Simulation summary

paramelaconite (Cu4O3) by HSE => calculated band gap 2.50 eV; vs experimental value: Cu4O3 (I41/amd): band gap 1.5 eV (film, optical absorption)
Zr3P (P42/n) by r²SCAN => field gradient Vzz (P) -0.93 ×10²¹ V/m², field gradient's asymmetry (P) 0.89
wurtzite mercury sulfide by rev-vdW-DF2 => volume 26.4 Å³/atom; vs experimental value: HgS (F-43m): volume 25.05 Å³/atom (diffraction)
Al1 Ge1 Ta1 (#63), at the lattice parameters of HfAlGe by MS2 => density of states within about 0.2 eV of the Fermi level 0.314 states/eV per atom
W0.619Mo0.381S2 (#194), random-alloy phase by r2SCAN+rVV10 => volume 18.1 Å³/atom
Al1 Ba1 Cu1 Pd1 (#160) by r²SCAN => states at the Fermi level per eV per atom of its element (Ba 5d) 0.67, states at the Fermi level per eV per atom of its element (Pd 4d) 0.24, states at the Fermi level per eV per atom of its element (Cu 3d) 0.11, states at the Fermi level per eV per atom of its element (Al 3p) 1.02
SrIr6SiAs3 (P-6m2) by r²SCAN => resistivity times mean free path along worst axis 32.9 ×10⁻¹⁶ Ω m²
wurtz-stannite Cu2HgSiS4, v_Cu by r2SCAN with HSE06 band edges => transition level above valence band (0/-1) 0.07 eV, transition level below conduction band (0/-1) 1.57 eV
Be2 S3 Te2 Zn3 (#160), strained +3.6% in shear between [0001] and [1-100] by r2SCAN+SOC => hole mass (harmonic mean over directions) 0.289 m_e
Pb0.636Sn0.364S (#225), random-alloy phase by r2SCAN+rVV10 => volume 25.8 Å³/atom
Ca2 Rh2 Zn3 (#12) by r²SCAN => permittivity at 633 nm (ε1) -6.0, permittivity at 633 nm (ε2) 12
fluorite-type PtSn2, strained +2.25% in shear between [110] and [001] by PET-MAD-S 1.6 (machine-learned potential) => energy relative to the unstrained cell 0.566 meV/atom, shear stress 0.372 GPa
AgSeO3 (C2/m) by r2SCAN+rVV10 => exfoliation energy 20.62 meV/Å²
KYCu2P2 (P-3m1) by r²SCAN => formation energy -0.86 eV/atom
SrGaH5 (Pnma) by r²SCAN => volume 12.6 Å³/atom
kesterite copper cadmium germanium sulfide (#82) by LAK => calculated band gap 1.09 eV; vs experimental value: Cu2CdGeS4 (orthorhombic, Pmn21): band gap 2.05 eV